At the PBE level, Pu7Mg5B6 (space group P31m) shows a max. atomic moment of 5.38 μB, a spontaneous magnetization of 0.00 T, an abs((N_↑ − N_↓)/(N_↑ + N_↓)) at EF of 0.0 % and an E(lowest non-FM order) − E(FM) of -151.6 meV per magnetic atom.
According to r2SCAN, AlWO4F (space group C2/c) has a volume of 13.4 Å³/atom.
According to r2SCAN, Na2SrGeO4 (space group Cmc21) has a D_calc of 4.11 g/cm^3, an energy relative to the most stable decomposition products of 37 meV per atom and a cohesive energy of 4.62 eV per atom.
At the r2SCAN level, Cu2MnFeS4 (space group Pm) shows a magnetization M of 0.00 Bohr magnetons per atom.
According to r²SCAN+U, the Va_O^0 defect in Sr2MnSbO6 (space group I4/m) has a ΔM_tot per vacancy of 2 μB.
At the HSE06@PBE level, AsAl2BN4 (space group Cm) shows a computed direct band gap of 2.803 eV.
At the HSE06 level, Cu2Hg3S4 (space group P-1) shows a computed minimum direct band gap of 0.57 eV.
According to r²SCAN, a crystal of GaAs with zinc doping of 10^19.3 per cm³, thermally annealed at 550 °C following 720 °C growth at anion share 0.45 under hydrogen at 10^−1 bar has a log10 hole carrier concentration (cm-3) of 19.30, an acceptor binding energy of 0.0222 eV and a supersaturation Δμ of -0.536 eV.
At the r2SCAN level, CsAuHfSe2S (space group Cmcm) (without spin polarization) shows a D_calc of 7.18 g/cm^3 and a cohesive energy of 4.27 eV per atom.
At the PBEsol+D3 level, the MgZnO2(11-20) surface (space group P3m1) (4.9 Å thick film) shows a VBM depth below vacuum of 5.39 eV.
According to PBEsol, delafossite ScCuO2 (space group R-3m) (remark: without LO-TO splitting) has a highest Γ-point phonon frequency of 693 1/cm.
According to HSE06, Be2BPN4 (space group I-42m) has a computed minimum direct band gap of 4.82 eV.
At the r²SCAN+rVV10 level, PaO2Br (space group Cmcm) shows a maximum zone-center phonon frequency without the nonanalytic correction of 591 1/cm, a position of the strongest Raman peak between 120 and 400 cm⁻¹ of 172 1/cm, a differential Raman cross-section per unit volume of the most intense peak between 120 and 400 cm⁻¹ of 236.9 10⁻⁹ per cm and steradian, a total Raman scattering efficiency in the 120–400 cm⁻¹ range (excluding LO modes) of 370.9 10⁻⁹ per cm and steradian and an area of the dominant Raman band in the 120–400 cm⁻¹ window normalised to the whole-spectrum area of 20 %.
According to r²SCAN, Nb-doped WS2 (10^18.5 cm⁻³) grown at 1100 °C with an anion share of 0.7 has a log10 hole carrier concentration (cm-3) of 17.94, an acceptor binding energy of 0.110 eV and a supersaturation Δμ of -1.26 eV.
According to PBEsol, Sn3Ge2O10 (space group P21/c) (compare: mixture) has a PBEsol band gap of 1.38 eV.
At the r²SCAN+U level, schafarzikite-type zinc antimonite (without spin polarization) shows a D_calc of 5.69 g/cm^3.
At the PBEsol level, magnesium germanium nitride (space group P3m1) ((0001)-plane biaxial strain: +1.5%) (remark: doubtful: the gap is so narrow that the bands may be crossed or inverted) shows a computed bandgap energy of 0.06 eV. When MgGeN2 (Pna21) is measured, the band gap is 4.28 eV (film, optical transmittance).
At the LDA level, α-tungsten shows a volume of 15.4 Å³/atom. In the lab, it shows a volume of 15.85 Å³/atom (diffraction).
At the r²SCAN+rVV10 level, Bi3SbBrCl3 (space group C2/m) shows a magnetization M of 0.00 Bohr magnetons per atom.
At the r2SCAN level, Sc3Mg (space group P63/mmc) shows a formation enthalpy of 0.01 eV per atom.
According to r2SCAN, La4As3Te (space group Pm-3m) has a volume of 30.8 Å³/atom.
At the r2SCAN level, Ge3SeS2 (space group Pnma) shows a computed bandgap energy of 1.27 eV.
At the r2SCAN level, CaCu2CdZn2 (space group Cmmm) shows a magnetization M of 0.00 Bohr magnetons per atom.
At the HSE06+D3 level, TlHgAuSe2 (space group P2/c) shows a computed minimum direct band gap of 1.14 eV, a D_calc of 9.63 g/cm^3 and an energy relative to the most stable decomposition products of 56 meV per atom.